formula, space group, system, method, result, observed
VIrCo intermetallic, P6_3/mmc, ε_biax = +0.75% in the (0001) plane, DFT-PBEsol, lowest optical phonon at the zone centre (negative if imaginary) 112.2 cm⁻¹, -
aluminum arsenide AlAs, -, ε_biax = +1.5% in the (001) plane, DFT-PBEsol, lowest optical phonon at the zone centre (negative if imaginary) 345.2 cm⁻¹; mean lattice thermal conductivity at 300 K 71.14 W/(m K); lattice thermal conductivity across the c axis at 300 K 72.37 W/(m K); lattice thermal conductivity along the c axis at 300 K 68.67 W/(m K); mean lattice thermal conductivity at 300 K with a single isotope of each element 71.14 W/(m K), "unstrained AlAs (F-43m): thermal conductivity = 84 W/(m K) (bulk, approximate value), thermal conductivity = 91 W/(m K)"
copper aluminum indium selenide Cu2AlInSe4, I-4, -, DFT-r2SCAN, lowest optical phonon at the zone centre (negative if imaginary) 60.01 cm⁻¹; mean lattice thermal conductivity at 300 K 5.227 W/(m K); lattice thermal conductivity across the c axis at 300 K 5.173 W/(m K); lattice thermal conductivity along the c axis at 300 K 5.336 W/(m K); mean lattice thermal conductivity at 300 K with a single isotope of each element 5.261 W/(m K), -
RuIn3 intermetallic, P4_2/mnm, ε_biax = +1.2% in the (110) plane, DFT-PBEsol, lowest optical phonon at the zone centre (negative if imaginary) 46.14 cm⁻¹; mean lattice thermal conductivity at 300 K 3.695 W/(m K); lattice thermal conductivity across the c axis at 300 K 3.954 W/(m K); lattice thermal conductivity along the c axis at 300 K 3.176 W/(m K); mean lattice thermal conductivity at 300 K with a single isotope of each element 3.707 W/(m K), "unstrained RuIn3 (P42/mnm): thermal conductivity = 2 W/(m K) (polycrystal, 290 K, steady state); unstrained RuIn3 (P42/mnm): thermal conductivity = 5.5 W/(m K) (300 K, less the electrons' part, lattice part)"
zinc indium selenide ZnIn2Se4, P-42m, ε_biax = +1% in the (001) plane, PET-OMat-S (machine-learned potential), lowest optical phonon at the zone centre (negative if imaginary) 57.25 cm⁻¹, -
magnesium mercury zinc sulfide MgHgZnS3, P3m1, -, PET-OMAD-S+D3(BJ) (machine-learned potential), lowest optical phonon at the zone centre (negative if imaginary) 34.42 cm⁻¹; mean lattice thermal conductivity at 300 K 1.715 W/(m K); lattice thermal conductivity across the c axis at 300 K 2.351 W/(m K); lattice thermal conductivity along the c axis at 300 K 0.442 W/(m K); mean lattice thermal conductivity at 300 K with a single isotope of each element 1.749 W/(m K), -
zirconium titanium tin telluride ZrTiSnTe6, P3m1, -, r2SCAN+D3(BJ), lowest optical phonon at the zone centre (negative if imaginary) 17.29 cm⁻¹, -
ordered SnS0.5Te1.5, Cm, -, rVV10, lowest optical phonon at the zone centre (negative if imaginary) 30.67 cm⁻¹, -